DFT results

With r2SCAN meta-GGA, we obtain for NbCo2Ir (space group Ama2) an energy above hull of 44 meV/atom, a cohesive energy of 6.00 eV/atom, a states at Fermi level of 0.55 per eV per atom, an unenhanced Sommerfeld coefficient of 5.20 mJ/(mol K²), a density of 12.63 g/cm³ and a formation energy with spin-orbit coupling of -0.254 eV/atom.

With r2SCAN meta-GGA, we obtain for Y3VPt12 (space group P4/mmm) an energy above hull of 11 meV/atom, a cohesive energy of 6.24 eV/atom, a states at Fermi level of 0.69 per eV per atom, an unenhanced Sommerfeld coefficient of 25.9 mJ/(mol K²), a density of 16.65 g/cm³ and a formation energy with spin-orbit coupling of -0.877 eV/atom.

With r2SCAN meta-GGA, we obtain for Zr3Au2Al (space group P4/mmm) an energy above hull of 61 meV/atom, a cohesive energy of 5.11 eV/atom, a states at Fermi level of 0.76 per eV per atom, an unenhanced Sommerfeld coefficient of 10.68 mJ/(mol K²), a density of 9.94 g/cm³ and a formation energy with spin-orbit coupling of -0.551 eV/atom.

Calculations on Ti3Zn7 (space group C2/m) with r2SCAN meta-GGA yield an energy above hull of 70 meV/atom, a cohesive energy of 2.63 eV/atom, a states at Fermi level of 0.44 per eV per atom, an unenhanced Sommerfeld coefficient of 10.3 mJ/(mol K²) and a density of 6.79 g/cm³.

With r2SCAN meta-GGA, we obtain for TaNb2V (space group P4/mmm) an energy above hull of 79 meV/atom, a cohesive energy of 6.35 eV/atom, a states at Fermi level of 1.30 per eV per atom, an unenhanced Sommerfeld coefficient of 12.20 mJ/(mol K²), a density of 10.08 g/cm³ and a formation energy with spin-orbit coupling of 0.024 eV/atom.

With r2SCAN meta-GGA, we obtain for Y3FeSi3 (space group C2/m) an energy above hull of 18 meV/atom, a cohesive energy of 5.19 eV/atom, a states at Fermi level of 0.49 per eV per atom, an unenhanced Sommerfeld coefficient of 8.12 mJ/(mol K²) and a density of 4.80 g/cm³.

With r2SCAN meta-GGA, we obtain for Ac2MgRhO6 (space group P21/c) an energy above hull of 0.0 meV/atom, a cohesive energy of 5.92 eV/atom, a states at Fermi level of 0.17 per eV per atom, an unenhanced Sommerfeld coefficient of 4.0 mJ/(mol K²), a density of 8.82 g/cm³ and a formation energy with spin-orbit coupling of -2.791 eV/atom.

With r2SCAN meta-GGA, we obtain for Zr3TcHg2 (space group P4/mmm) an energy above hull of 0.0 meV/atom, a cohesive energy of 4.38 eV/atom, a states at Fermi level of 0.68 per eV per atom, an unenhanced Sommerfeld coefficient of 9.66 mJ/(mol K²), a density of 10.54 g/cm³ and a formation energy with spin-orbit coupling of -0.382 eV/atom.

Calculations on Sr2MgCu3Ga4 (space group P-4m2) with r2SCAN meta-GGA yield an energy above hull of 103 meV/atom, a cohesive energy of 3.13 eV/atom, a states at Fermi level of 0.51 per eV per atom, an unenhanced Sommerfeld coefficient of 12.1 mJ/(mol K²) and a density of 5.60 g/cm³.

Calculations on Y3CoGa3Ge2 (space group P-62m) with r2SCAN meta-GGA yield an energy above hull of 22 meV/atom, a cohesive energy of 4.44 eV/atom, a states at Fermi level of 0.27 per eV per atom, an unenhanced Sommerfeld coefficient of 5.85 mJ/(mol K²) and a density of 6.58 g/cm³.

With r2SCAN meta-GGA, we obtain for SrMo2Si2C (space group P4/mmm) an energy above hull of 71 meV/atom, a cohesive energy of 5.31 eV/atom, a states at Fermi level of 0.41 per eV per atom, an unenhanced Sommerfeld coefficient of 5.76 mJ/(mol K²) and a density of 5.81 g/cm³.

Calculations on Mg5Zn4Al4 (space group I4/m) with r2SCAN meta-GGA yield an energy above hull of 54 meV/atom, a cohesive energy of 2.25 eV/atom, a states at Fermi level of 0.35 per eV per atom, an unenhanced Sommerfeld coefficient of 10.7 mJ/(mol K²) and a density of 3.47 g/cm³.

Calculations on Th(BH4)3 (space group Fm-3c) with r2SCAN meta-GGA yield an energy above hull of 52 meV/atom, a cohesive energy of 3.51 eV/atom, a states at Fermi level of 0.25 per eV per atom, an unenhanced Sommerfeld coefficient of 9.4 mJ/(mol K²), a density of 2.43 g/cm³ and a formation energy with spin-orbit coupling of -0.221 eV/atom.

Calculations on Ca8Cu2Al (space group C2/m) with r2SCAN meta-GGA yield an energy above hull of 88 meV/atom, a cohesive energy of 2.57 eV/atom, a states at Fermi level of 0.60 per eV per atom, an unenhanced Sommerfeld coefficient of 15.6 mJ/(mol K²) and a density of 2.28 g/cm³.

Calculations on Sr3In (space group P4/mmm) with r2SCAN meta-GGA yield an energy above hull of 65 meV/atom, a cohesive energy of 2.22 eV/atom, a states at Fermi level of 0.72 per eV per atom, an unenhanced Sommerfeld coefficient of 6.84 mJ/(mol K²) and a density of 3.50 g/cm³.

With r2SCAN meta-GGA, we obtain for ScTiPd6 (space group P4/mmm) an energy above hull of 0.0 meV/atom, a cohesive energy of 4.94 eV/atom, a states at Fermi level of 0.37 per eV per atom, an unenhanced Sommerfeld coefficient of 6.88 mJ/(mol K²) and a density of 9.98 g/cm³.

With r2SCAN meta-GGA, we obtain for MnAg7 (space group Fm-3m) an energy above hull of 42 meV/atom, a cohesive energy of 2.88 eV/atom, a states at Fermi level of 0.33 per eV per atom, an unenhanced Sommerfeld coefficient of 6.32 mJ/(mol K²) and a density of 9.79 g/cm³.

Calculations on Y5PtSe4 (space group I4/mmm) with r2SCAN meta-GGA yield an energy above hull of 56 meV/atom, a cohesive energy of 5.51 eV/atom, a states at Fermi level of 0.53 per eV per atom, an unenhanced Sommerfeld coefficient of 12.5 mJ/(mol K²), a density of 6.56 g/cm³ and a formation energy with spin-orbit coupling of -1.869 eV/atom.

With r2SCAN meta-GGA, we obtain for Zr12AgIn3 (space group P4/mmm) an energy above hull of 30 meV/atom, a cohesive energy of 5.11 eV/atom, a states at Fermi level of 0.95 per eV per atom, an unenhanced Sommerfeld coefficient of 36.0 mJ/(mol K²) and a density of 7.29 g/cm³.

Calculations on MgNi2As (space group Cmcm) with r2SCAN meta-GGA yield an energy above hull of 74 meV/atom, a cohesive energy of 3.79 eV/atom, a states at Fermi level of 0.45 per eV per atom, an unenhanced Sommerfeld coefficient of 4.28 mJ/(mol K²) and a density of 6.50 g/cm³.

With r2SCAN meta-GGA, we obtain for BaPd5Sb3 (space group Cmcm) an energy above hull of 0.0 meV/atom, a cohesive energy of 4.05 eV/atom, a states at Fermi level of 0.41 per eV per atom, an unenhanced Sommerfeld coefficient of 8.73 mJ/(mol K²), a density of 8.79 g/cm³ and a formation energy with spin-orbit coupling of -0.686 eV/atom.

With r2SCAN meta-GGA, we obtain for ScZr2Ni3Al3 (space group Amm2) an energy above hull of 0.0 meV/atom, a cohesive energy of 5.13 eV/atom, a states at Fermi level of 0.48 per eV per atom, an unenhanced Sommerfeld coefficient of 10.17 mJ/(mol K²) and a density of 5.66 g/cm³.

With r2SCAN meta-GGA, we obtain for Ca2TaPt3Ge4 (space group P-4m2) an energy above hull of 59 meV/atom, a cohesive energy of 5.20 eV/atom, a states at Fermi level of 0.36 per eV per atom, an unenhanced Sommerfeld coefficient of 8.6 mJ/(mol K²), a density of 9.90 g/cm³ and a formation energy with spin-orbit coupling of -0.723 eV/atom.

Calculations on SrCu2Sb2 (space group P4/nmm) with r2SCAN meta-GGA yield an energy above hull of 0.0 meV/atom, a cohesive energy of 3.44 eV/atom, a states at Fermi level of 0.29 per eV per atom, an unenhanced Sommerfeld coefficient of 3.40 mJ/(mol K²), a density of 6.79 g/cm³ and a formation energy with spin-orbit coupling of -0.501 eV/atom. In experiments on it, the Sommerfeld coefficient is 3.9 mJ/(mol K²) (below 3.5 K, by relaxation calorimetry, on a single crystal).